What is the electron affinity of Ta? It is 0.33 eV.

The electron affinity of W is 0.82 eV.